When CrSBr [P42/mmc] is calculated with DFT-HSE06, the calculated minimum direct band gap is 1.35 eV. Experiment gives CrSBr (Pmmn) an optical gap of 1.34 eV (295 K, exciton resonance from polarised reflectance). We ran DFT-PBE on AuLiO$_2$ [#98] and found that its volumetric mass density is 8.02 g/cc and its E$_{coh}$ is 3.64 eV/atom. When TlPrHg2Te4 [P-3m1] is calculated with r²SCAN+rVV10, the volumetric mass density is 7.33 g/cc. When TiZrVN$_3$ [#107] is calculated with PET-OMAD-S (machine-learned potential), the frequency of the lowest Γ-point optical mode (negative values denote imaginary frequencies) is 157.1 cm^-1. We ran DFT-PBE on hexagonal close-packed yttrium (+1.5% (11$\bar{2}$0) biaxial strain) and found that its calculated band gap E$_g$ is 0.0 eV. Experiment gives unstrained Y (α, P63/mmc) a band gap of 0 eV (a metal, no gap). When BiLa$_2$O$_4$Cl [#123] is calculated with DFT-HSE06, the calculated band gap E$_g$ is 3.1 eV. We ran DFT-r2SCAN on Tl$_2$Pt$_3$Sr [#191] and found that its calculated band gap E$_g$ is 0.0 eV. We ran DFT-r2SCAN on TlScLi$_2$ [#166] and found that its net spin moment is 0.0 μ_B/atom. When BaGe$_2$P$_2$ [#105] is calculated with DFT-r2SCAN, the formation energy from the elements is -0.6 eV/atom. We ran r²SCAN+rVV10 on Tl2Zn3Se4 [C222] and found that its formation energy from the elements is -0.6 eV/atom. When Hf$_8$B$_3$Te$_6$ [#166] is calculated with r²SCAN+rVV10, the volumetric mass density is 10.43 g/cc, the E$_{coh}$ is 5.99 eV/atom and the DOS at the Fermi level is 0.427 per eV per atom. When Ta$_3$O$_7$F [#44] is calculated with DFT-r2SCAN, the volumetric mass density is 8.37 g/cc and the E$_{coh}$ is 7.20 eV/atom. We ran DFT-PBEsol on zincite (zinc oxide) ([0001] axis strained uniaxially by +1.5%) and found that its frequency of the lowest Γ-point optical mode (negative values denote imaginary frequencies) is 87.46 cm^-1. When MoVCSi [#156] is calculated with MACE-MPA-0 (machine-learned potential), the B$_0$ is 176 GPa. We ran PET-OMAD-S (machine-learned potential) on Al$_3$Mo$_2$ [#139] (remark: without LO-TO splitting) and found that its top zone-centre optical mode is 374 cm^-1. We ran DFT-PBEsol on AlB2-type zirconium diboride (-1% (10$\bar{1}$0) biaxial strain) and found that its electron-phonon coupling constant λ is 0.112 and its electron mean free path (EMFP) at 300 K is 53.85 nm.